Compound & Space group & System & lab value & Functional & Remark & Result \\
\hline
Hf4ZrMo & C2/m & - & - & r²SCAN & - & unscreened Drude plasma frequency ħω_p 3.65 eV; smallest principal value of unscreened ħω_p 3.00 eV; lowest plasmon frequency 17.16 eV; opaque-surface solar absorptance α_sol 42 %; T_lum (film thickness 10 nm) 27 %; hyperbolic spectral bandwidth Δ(ħω) 0.00 eV \\
monoclinic Pb2Tl2Se3 & C2/m, monoclinic & - & - & r2SCAN shifted to the HSE06 gap + SOC & - & long-wavelength index of refraction 3.97; electronic dielectric constant 15.8; n(589 nm) 4.72; zero-frequency electronic birefringence Δn(0) 0.381; optical birefringence at 589 nm 0.286; direct absorption edge (α = 1 μm⁻¹) 1.05 eV \\
CaScLi2Ga2 & P-3m1 & +4.5% biaxial strain in the (0001) plane, other dimensions held & - & r²SCAN & - & lowest zone-center optical phonon frequency (negative if imaginary) 67.85 1/cm \\
monoclinic Sn2Ag4La3 & C2/m, monoclinic & - & - & r²SCAN & - & unscreened Drude plasma frequency ħω_p 2.28 eV; smallest principal value of unscreened ħω_p 1.42 eV; lowest plasmon frequency 11.60 eV; Q_LSP (−ε′/ε″) at 633 nm 0.06; opaque-surface solar absorptance α_sol 47 %; T_lum (film thickness 10 nm) 30 % \\
tetragonal Au3ScY2 & P4/mmm, tetragonal & - & - & r²SCAN & - & R at λ = 450 nm 29 %; R at λ = 550 nm 35 %; R at λ = 633 nm 50 %; R at λ = 650 nm 54 % \\
monoclinic PtFeLi4O6 & C2, monoclinic & - & - & r2SCAN+U & - & absolute local spin moment on Fe including SOC 3.80 μB; absolute local spin moment on Pt including SOC 0.15 μB; total spin moment M_spin with spin–orbit coupling (SOC) 4.11 μB per formula unit \\
monoclinic Bi4In4K3 & C2/m, monoclinic & - & - & GGA-PBEsol & - & phonon-limited resistivity along the most conductive direction at 300 K 116.05 uOhm cm; maximum-to-minimum directional resistivity ratio 3.52; electron-phonon resistivity at 77 K in the Ziman approximation 46.15 uOhm cm; phonon-limited temperature coefficient of resistivity α (300 K) 0.337 % per K; electron momentum relaxation time at 300 K (Drude model) 5.9 fs; PBEsol plasma energy 2.09 eV \\
monoclinic NbTaO2Br4I2 & Cm, monoclinic & uniaxial strain ε = +1.6% along [001] & - & r2SCAN+D3(BJ) & without LO-TO splitting & top zone-centre optical mode 413 1/cm \\
cubic HgLi3 & Fm-3m, cubic & - & - & r²SCAN & - & calculated E_gap 0.00 eV \\
NaCr2MoF8 & C2/m & - & - & r2SCAN+U & - & E above hull 87 meV per atom; D_calc 3.84 g cm⁻³ \\
monoclinic VTaSr2O6 & P2_1/c, monoclinic & - & - & r2SCAN+U & - & mean net atomic charge of Sr from Bader analysis 1.63 e; mean net atomic charge of Ta from Bader analysis 2.95 e; mean net atomic charge of V from Bader analysis 1.99 e; mean net atomic charge of O from Bader analysis -1.37 e \\
tetragonal NpNa2Cl6 & P4_2/mnm, tetragonal & - & - & r2SCAN+rVV10 & - & E above hull 0.0 meV per atom; cohesive energy per atom 3.86 eV/atom; D_calc 3.32 g cm⁻³; E_form (SOC) -2.188 eV/atom \\
monoclinic C11H10O3N2S & Cm, monoclinic & - & - & r2SCAN+rVV10 & - & average volume of carbon atoms by Bader partitioning 7.9 Å^3; average volume of hydrogen atoms by Bader partitioning 6.4 Å^3; average volume of oxygen atoms by Bader partitioning 17.2 Å^3; average volume of nitrogen atoms by Bader partitioning 13.7 Å^3; average volume of sulfur atoms by Bader partitioning 24.4 Å^3 \\
tetragonal Bi2Mg2KCs & P4mm, tetragonal & - & - & r2SCAN+rVV10 & - & d_NN(Mg–Bi) 2.98 Å; d_NN(K–Bi) 3.69 Å; d_NN(Cs–Bi) 3.82 Å \\
Ca3Mg & P4/mmm & - & - & r²SCAN & - & cell volume per atom 37.4 Å³/atom \\
rhombohedral Ir3CoY2 & R-3m, rhombohedral & - & - & r²SCAN & - & d_NN(Co–Ir) 2.57 Å; d_NN(Y–Ir) 2.98 Å \\
MnIn2Cr2S6 & C2/m & - & - & r²SCAN & - & rms displacement of Cr along the a axis at 298 K 0.081 Å; rms displacement of Cr along the b axis at 298 K 0.085 Å; r.m.s. amplitude of thermal vibration of Cr along the c-axis at T = 298 K 0.083 Å; rms displacement of S along the a axis at 298 K 0.090 Å; rms displacement of S along the b axis at 298 K 0.088 Å; r.m.s. amplitude of thermal vibration of S along the c-axis at T = 298 K 0.094 Å \\
orthorhombic CuMg2 & Fddd, orthorhombic & - & volume = 18.22 Å³/atom (diffraction) & HSEsol & - & cell volume per atom 17.8 Å³/atom \\
SrAu2SiSe4 & I222 & - & - & HSE06 & - & electronic dielectric constant 6.51; refractive index 2.55; birefringence 0.334; R (below E_g) 0.191; high-frequency polarizability α_∞ 32.0 Å³ per formula unit \\
Rb2NaCuBr5 & Cmc21 & - & - & r2SCAN+U+rVV10 & - & E above hull 58 meV per atom; D_calc 3.74 g cm⁻³ \\
monoclinic molybdenum diarsenide (MoAs2) & C2/m, monoclinic & pressurized to 20 GPa & - & PET-OMAD-S (machine-learned potential) & without LO-TO splitting & top zone-centre optical mode 367 1/cm \\
rhombohedral GaPtCa2 & R3m, rhombohedral & - & - & r2SCAN+rVV10 & - & ω_p 4.37 eV; √⟨v_F²⟩ 5.98 ×10⁵ m/s; ρ_0 × λ 16.5 ×10⁻¹⁶ Ω m²; ħω_p,min 4.14 eV; maximum plasma energy ħω_p 4.47 eV; best-axis ρλ 15.9 ×10⁻¹⁶ Ω m² \\
hexagonal NbN(10-10)/SrAg5(10-10) interface & - & - & - & r2SCAN+rVV10 & - & work of separation 1.81 J m-2; minimum atom–atom distance between film and substrate 2.28 Å; contact potential 2.37 eV \\
zircon-type hafnium orthosilicate & - & Ti–P complex (Ti_Hf–P_Si) & - & HSE06 & - & total magnetisation (charge state +1) 0 μB; total magnetisation (charge state 0) 1 μB; total magnetisation (charge state -1) 2 μB; total magnetisation (charge state -2) 1 μB; total magnetisation (charge state -3) 2 μB \\
tetragonal AgLu2O2 & I4/mmm, tetragonal & - & - & MACE-MPA-0 (machine-learned potential) & - & cell volume per atom 17.3 Å³/atom \\
amorphous HfTiO4 & - & - & - & r2SCAN+rVV10 & a learned potential made the glass; this method failed its lab check; its conductivities tend to be low & 600 K thermal conductivity by the Allen-Feldman (AF) method 1.09 W/m·K \\
tetragonal CuScP2 & P4/nmm, tetragonal & - & - & r²SCAN & - & avg. Im ε_inter for λ from 800 to 2500 nm 19 \\
monoclinic Al2GaN3 & Cm, monoclinic & electron carriers & - & HSE06 + SOC & - & Seebeck coefficient (1e+18 cm⁻³ doping, 900 K) -472 uV/K; Seebeck coefficient (1e+19 cm⁻³ doping, 900 K) -278 uV/K; Seebeck coefficient (1e+20 cm⁻³ doping, 900 K) -111 uV/K \\
trigonal MgBa3Ge2O8 & P-3m1, trigonal & - & - & r²SCAN & - & m_e* 0.41 m_0 \\
tetragonal InAuTe2 & I-42m, tetragonal & for T = 300 K & - & r2SCAN+rVV10 & - & cutoff frequency for 50% of the phonon heat transport in 100 nm grains 25 1/cm; cutoff frequency for 90% of the phonon heat transport in 100 nm grains 52 1/cm \\
cubic ordered GaSb0.125As0.875 & F-43m, cubic & for T = 300 K & - & r²SCAN & - & median MFP of heat-carrying phonons 240 nm; v_median of heat-carrying phonons 2.5 km/s; median lifetime of heat-carrying phonons 83 ps \\
orthorhombic InSbS3 & Pnma, orthorhombic & electron carriers & - & HSE06 + SOC & - & Seebeck coefficient (1e+18 cm⁻³ doping, 300 K) -467 uV/K; Seebeck coefficient (1e+19 cm⁻³ doping, 300 K) -271 uV/K; Seebeck coefficient (1e+20 cm⁻³ doping, 300 K) -98 uV/K; Seebeck coefficient (1e+21 cm⁻³ doping, 300 K) -20 uV/K \\